Simulation summary

Q: What does r2SCAN give for ZrTa2Ga in Cmcm?
A: The ε_2 at 3 eV excluding the intraband (Drude) term is 13 and the ε_2 at 5 eV excluding the intraband (Drude) term is 11.

Task: estimate the HSE06 result for an Y–La defect pair (Y_Hf–La_Hf) in Hf1 O4 Zr1 in Pc, No. 7 (an ordered alloy) (remark: shallow levels aren't counted).
Answer: lowest stable net charge -2 e

Q: What does r2SCAN give for Ge1 Mg1 Rh1 in Pnma, No. 62?
A: The bulk modulus is 125 GPa.

Q: What does HSE06 give for Cr1 Ti4 in I4/m, No. 87?
A: The lowest zone-centre optic mode frequency (negative when imaginary) is 92.31 cm⁻¹.

Q: What does HSE12 give for orthorhombic LiMgN?
A: The computed bandgap energy is 3.84 eV.
Measurements on LiMgN (alloy, Fm-3m) find a band gap of 3.2 eV (photoacoustic spectroscopy).

Q: What does r2SCAN give for a neutral O vacancy in Mo1 O4 Sc1 in Pbcn, No. 60 (O-rich)?
A: The formation enthalpy is 5.17 eV.

Q: What does PET-MAD-S 1.6 (machine-learned potential) give for Cd1 Hg1 S4 Zn2 in I-42m, No. 121 (+2% uniaxial strain along [001], other dimensions held)?
A: The E(ε) − E(0) is 2.496 meV atom⁻¹ and the uniaxial stress (+ tensile, − compressive) is 1.744 GPa.

Q: What does r2SCAN+U give for a (2-1-16)-oriented surface of Mn1 O6 Ti2 Zn1 in R3, No. 146 (remark: may be polar)?
A: The γ_surf is 1.35 J/m².

Task: estimate the r2SCAN result for O6 Os1 Sc1 Y1 in P-31c, No. 163.
Answer: magnitude of the Os spin magnetic moment with spin-orbit coupling 0.88 Bohr magnetons and total m_s (with SOC) 1.90 μB per formula unit

Task: estimate the r2SCAN+rVV10 result for As1 Bi2 Te1 Y4 in P2/m, No. 10.
Answer: centre of gravity of the occupied As 4s states with respect to the Fermi energy -11.19 eV, number of electrons in occupied 4p states per As atom 4.0, centre of gravity of the occupied As 4p states with respect to the Fermi energy -3.16 eV, number of electrons in occupied 5s states per Te atom 1.6, centre of gravity of the occupied Te 5s states with respect to the Fermi energy -12.79 eV and number of electrons in occupied 5p states per Te atom 4.5

Q: What does r2SCAN with HSE06 band edges give for a H interstitial defect in O5 Se2 Zn1 in Pbcn, No. 60 (in equilibrium with the phases into which the crystal would decompose)?
A: The ΔH_f (E_F = E_VBM + E_g/2) is 1.22 eV.

Q: What does r2SCAN give for Al7 Ga1 in Fm-3m, No. 225?
A: The ratio of absorption cross-section to particle volume for a small sphere suspended in water at wavelengths of 400 to 700 nm is 2.5 μm²/μm³ and the ratio of absorption cross-section to particle volume for a small sphere suspended in water at wavelengths of 700 to 1350 nm is 1.0 μm²/μm³.

Q: What does r2SCAN with HSE06 band edges give for interstitial Lu in M-type LuTaO4 in C2/c (in the growth that favours it most)?
A: The formation energy (charge +3, Fermi level at VBM) is -6.06 eV, the formation energy (charge +2, Fermi level at VBM) is -2.27 eV, the formation energy (charge +1, Fermi level at VBM) is 1.87 eV and the formation energy (charge 0, Fermi level at VBM) is 6.59 eV.

Q: What does r2SCAN+rVV10 give for Ta(110) on Sr2TiO4(001) (K2NiF4 structure) (remark: this method failed a lab check: a work of adhesion's change between two substrates)?
A: The work of separation is 1.55 J/m², the effective work of adhesion min(W_sep, 2γ_metal) is 1.55 J/m² and the contact angle (CA) is 117 °.

Q: What does r2SCAN+rVV10 give for rhombohedral BiI3?
A: The avg. Bader charge (Bi) is 1.18 e and the avg. Bader charge (I) is -0.39 e.

Task: estimate the r2SCAN + spin-orbit coupling result for conduction electrons in Au1 La2 O1 P2 in C2/m, No. 12 (remark: The undoped crystal's own electrons and holes change the coefficient by 10 μV/K or more up to 10¹⁹ per cm³ at 300 K, up to 10²⁰ at 600 K and up to 10²⁰ at 900 K, and the second set's often at heavier doping and lower temperature too. Those values hang on the gap, and on giving electrons and holes the same relaxation time. r2SCAN usually makes a gap too narrow. HSE06 gives these bands a gap of 0.18 eV).
Answer: maximum power factor divided by relaxation time at 300 K 13 ×10¹⁰ W/(m K² s), maximum power factor divided by relaxation time at 600 K 26 ×10¹⁰ W/(m K² s) and maximum power factor divided by relaxation time at 900 K 31 ×10¹⁰ W/(m K² s)

Task: estimate the HSE06 result for CuMnCr2O6 in R3.
Answer: computed direct gap E_g^dir 2.16 eV

Task: estimate the MACE-MPA-0 (machine-learned potential) result for As2 Cd2 O7 in P-1, No. 2.
Answer: formation energy per atom -1.40 eV/atom

Q: What does PBEsol give for calcium ferrite-type SrIn2O4 (-1.2% uniaxial strain along [001])?
A: The lowest zone-centre optic mode frequency (negative when imaginary) is 69.32 cm⁻¹, the orientationally averaged electronic relative permittivity ε_r,∞ is 4.673 and the isotropically averaged refractive index n(λ → ∞) is 2.162.

Task: estimate the r2SCAN result for Pd8Pt2Ge in C2/m.
Answer: principal EFG component V_zz at the Ge site -1.69 ×10²¹ V/m², Ge quadrupolar asymmetry parameter η_Q 0.75, Ge quadrupolar coupling magnitude 8.01 MHz and position of the highest-frequency peak in the germanium NQR spectrum 1.27 MHz

Task: estimate the r2SCAN + spin-orbit coupling result for electrons in BaCu4S3 in Cmcm (remark: The undoped crystal's own electrons and holes change the coefficient by 10 μV/K or more up to 10¹⁸ per cm³ at 300 K, up to 10¹⁹ at 600 K and up to 10¹⁹ at 900 K, and the second set's often at heavier doping and lower temperature too. Those values hang on the gap, and on giving electrons and holes the same relaxation time. r2SCAN usually makes a gap too narrow. HSE06 gives these bands a gap of 0.88 eV).
Answer: maximum power factor divided by relaxation time at 300 K 2.5 ×10¹⁰ W/(m K² s), maximum power factor divided by relaxation time at 600 K 6.6 ×10¹⁰ W/(m K² s) and maximum power factor divided by relaxation time at 900 K 11 ×10¹⁰ W/(m K² s)

Q: What does SCAN give for Al5 As5 Ga1 P1 in P3m1, No. 156 (+2.4% biaxial strain in the (0001) plane)?
A: The cell volume per atom is 23.3 Å³ per atom.

Task: estimate the r2SCAN+U result for Ba4 Mn3 O12 Yb1 in R-3m, No. 166.
Answer: magnetic moment at the Yb site -1.08 Bohr magnetons

Q: What does r2SCAN give for Zr3NiCuAuAl3 in P-6?
A: The ε_2 at 0.5 eV excluding the intraband (Drude) term is 42, the ε_2 at 0.75 eV excluding the intraband (Drude) term is 53, the ε_2 at 1 eV excluding the intraband (Drude) term is 48, the ε_2 at 1.25 eV excluding the intraband (Drude) term is 33, the ε_2 at 1.5 eV excluding the intraband (Drude) term is 25 and the ε_2 at 2 eV excluding the intraband (Drude) term is 21.